Within r2SCAN meta-GGA, InAsO4 [Pnma] is found to have a heat capacity at 50 K and constant volume of 19.8 J/(mol K), a heat capacity at 100 K and constant volume of 48.6 J/(mol K), a heat capacity at 200 K and constant volume of 87.6 J/(mol K), a heat capacity at 298 K and constant volume of 109.2 J/(mol K), a heat capacity at 600 K and constant volume of 135.6 J/(mol K) and a heat capacity at 1000 K and constant volume of 144.0 J/(mol K). In experiments on InAsO4 (phase not stated), the heat capacity is 119.32 J/(mol K) (298 K).
Within r2SCAN meta-GGA, ZrRhPtIn [F-43m] is found to have an energy above the hull (EAH) of 67 meV/atom, an E_coh of 5.64 eV atom⁻¹, a density of states at the Fermi energy of 0.56 per eV per atom, a γ_bare of 5.28 mJ/(mol K²), a volumetric mass density of 11.95 g/cm³ and a DFT+SOC formation energy of -0.830 eV atom⁻¹.
Within r2SCAN meta-GGA, B2 TiTc is found to have a heat capacity at 50 K and constant volume of 7.6 J/(mol K), a heat capacity at 100 K and constant volume of 25.8 J/(mol K), a heat capacity at 200 K and constant volume of 41.4 J/(mol K), a heat capacity at 298 K and constant volume of 45.8 J/(mol K), a heat capacity at 600 K and constant volume of 48.8 J/(mol K) and a heat capacity at 1000 K and constant volume of 49.4 J/(mol K).
Within r2SCAN meta-GGA, La3Y2Ag3 [Immm] is found to have an energy above the hull (EAH) of 46 meV/atom, an E_coh of 3.76 eV atom⁻¹, a density of states at the Fermi energy of 1.01 per eV per atom, a γ_bare of 19.04 mJ/(mol K²) and a volumetric mass density of 6.57 g/cm³.
Within r2SCAN meta-GGA, PdAuAl [Cmcm] is found to have an energy above the hull (EAH) of 39 meV/atom, an E_coh of 4.29 eV atom⁻¹, a density of states at the Fermi energy of 0.27 per eV per atom, a γ_bare of 1.89 mJ/(mol K²), a volumetric mass density of 11.94 g/cm³ and a DFT+SOC formation energy of -0.592 eV atom⁻¹.
Within r2SCAN+U, Y2Co(SO4)2(TeO3)2 [P-1] is found to have a S_vib at 50 K of 34 J/(mol K), a S_vib at 100 K of 118 J/(mol K), a S_vib at 200 K of 279 J/(mol K), a S_vib at 298 K of 414 J/(mol K), a S_vib at 600 K of 708 J/(mol K) and a S_vib at 1000 K of 956 J/(mol K).
Within r2SCAN+rVV10, zirconium lanthanum tantalum oxide glass (La/(Zr+La+Ta) = 0.25, Ta/(Zr+La+Ta) = 0.08) (remark: a learned potential made the glass) is found to have a lattice vibrational entropy at room temperature of 2.47 k_B per atom and a zero-point vibrational energy of 64.3 meV/atom.
Within r2SCAN meta-GGA, Nb11W5 [Pm-3m] is found to have an energy above the hull (EAH) of 18 meV/atom, an E_coh of 6.93 eV atom⁻¹, a density of states at the Fermi energy of 1.00 per eV per atom, a γ_bare of 37.6 mJ/(mol K²), a volumetric mass density of 11.7 g/cm³ and a DFT+SOC formation energy of -0.009 eV atom⁻¹.
Within r2SCAN meta-GGA, L12-ordered Cu3Ag is found to have a specific heat capacity at room temperature of 0.334 J/(g K) and an electronic part of the specific heat of 0.8 J/(mol K).
TaVSi2P2 [P4mm] was studied in PBEsol+DMFT, where its electronic specific-heat coefficient γ equals 4.032 mJ/(mol K²).
Within r2SCAN meta-GGA, Cu3S2 [R32] is found to have an energy above the hull (EAH) of 46 meV/atom, an E_coh of 3.74 eV atom⁻¹, a density of states at the Fermi energy of 0.54 per eV per atom, a γ_bare of 6.35 mJ/(mol K²) and a volumetric mass density of 5.60 g/cm³.
Within PBEsol+DMFT, NbBrCl [P3m1] is found to have an electronic specific-heat coefficient γ of 3.915 mJ/(mol K²).
Within PBEsol+DMFT, WRhPtNi [I-4m2] is found to have an electronic specific-heat coefficient γ of 6.160 mJ/(mol K²).
Within PET-MAD, harmonic, on a structure that the potential relaxed and DFT didn't, CaIn2O2 [P-3m1] is found to have an upper-to-lower edge frequency ratio of the lowest phonon band gap (machine-learning potential, 1 if no gap) of 1.04, a ZPE (MLIP) of 35.3 meV/atom and a vibrational entropy at 298 K from a machine-learning potential of 173.5 J/(mol K).
Within PBEsol+DMFT, HfTiN2 [P-3m1] is found to have an electronic specific-heat coefficient γ of 3.468 mJ/(mol K²).
alpha-CdP2 was studied in r2SCAN+rVV10, harmonic, at constant volume, where its C_V(298 K) from r2SCAN harmonic phonons equals 65.4 J/(mol K). In the lab, CdP2 (P43212) shows a heat capacity of 68.19 J/(mol K) (300 K).